Computed values

r2SCAN predicts that W2O9B2 (space group Pba2, no. 32) has a mean atomic volume of 15.2 Å³ per atom.
r2SCAN+rVV10 predicts that AgTe2I (space group C2, no. 5) has a magnetization M of 0.00 Bohr magnetons per atom.
PBE gives Zn2Tb (space group Imma, no. 74) a density of 7.91 g cm⁻³, an energy relative to competing phases of -40 meV per atom and a DOS at the Fermi level of 0.70 per eV per atom.
PBEsol gives M'-lutetium tantalate (space group P2/c, no. 13) a mean atomic volume of 11.7 Å³ per atom. In the lab, LuTaO4 (P2/c) shows a volume of 11.92 Å³/atom (diffraction).
r2SCAN gives NiMgB (space group Pnma, no. 62) a formation enthalpy of -0.15 eV per atom.
LDA gives WSiC2 (space group P3m1) (remark: doubtful: the average over energy may be far from the value at the Fermi level itself, and can even change the other way) an electronic density of states near the Fermi level (within about 0.2 eV) of 0.335 states/eV per atom.
PBE predicts that the (11-20) surface of wurtzite ZnS (space group P63mc) (5.8 Å film) has a mean nearest-neighbour (NN) spacing of 2.295 Å, an extent of the slab's atomic coordinates along the surface normal of 4.061 Å and a minimum distance between any two atoms of 2.266 Å.
HSE06+D3 gives thallium indium disulfide (space group I4/mcm, no. 140) a theoretical lowest direct bandgap of 1.29 eV, a density of 6.52 g cm⁻³ and an energy relative to competing phases of 32 meV per atom. Experiment gives TlInS2 (layered, C2/c) a smallest direct gap of 2.58 eV (10 K, absorption and reflection spectroscopy).
r2SCAN+rVV10 gives cubic strontium titanate (+1% [110] uniaxial strain) a hole effective mass (harmonic mean over directions) of 1.151 mₑ, an energy difference ΔE with respect to the unstrained lattice of 1.121 meV per atom and a σ_uniaxial (tensile > 0) of 3.020 GPa.
r2SCAN+rVV10 predicts that CrCuTeSe (space group P3m1, no. 156) has a theoretical energy band gap of 0.00 eV.
r2SCAN+rVV10 gives HgSrNa2Sb2 (space group P21/m, no. 11) a magnetization M of 0.00 Bohr magnetons per atom.
r2SCAN+rVV10 gives La2PbS4 (space group I-42d, no. 122) a formation enthalpy of -2.00 eV per atom.
r2SCAN+rVV10 gives TiCs2OF4 (space group P4/nmm, no. 129) a formation enthalpy of -3.40 eV per atom.
GLLB-SC predicts that CuSc2KO4 (space group C2/m, no. 12) (external pressure of 8 GPa) has a theoretical energy band gap of 4.98 eV.
r2SCAN predicts that Zn2Rh4CsGe2 (space group P4/mmm, no. 123) has a density of 7.62 g cm⁻³, an energy relative to competing phases of 144 meV per atom, a cohesive energy of 4.06 eV per atom and a DOS at the Fermi level of 0.27 per eV per atom.
PBEsol predicts that zinc-blende CdSe (space group F-43m) (-0.8% biaxial strain in the (001) plane) has a Voigt–Reuss–Hill shear modulus of 15.19 GPa, a Hill-averaged Young's modulus of 41.61 GPa, an energy difference ΔE with respect to the unstrained lattice of 0.522 meV per atom, a mean in-plane stress σ∥ (positive = tensile) of -0.321 GPa and an isotropic Poisson ratio (VRH) of 0.370. As measured, CdSe (F-43m) has a Young's modulus of 53 GPa (film, on GaSb (211)B substrate, nanoindentation). As measured, unstrained CdSe (P63mc) has a shear modulus of 15.3 GPa and a Poisson's ratio of 0.38 (polycrystal, 295 K, from pulse-echo speeds of sound).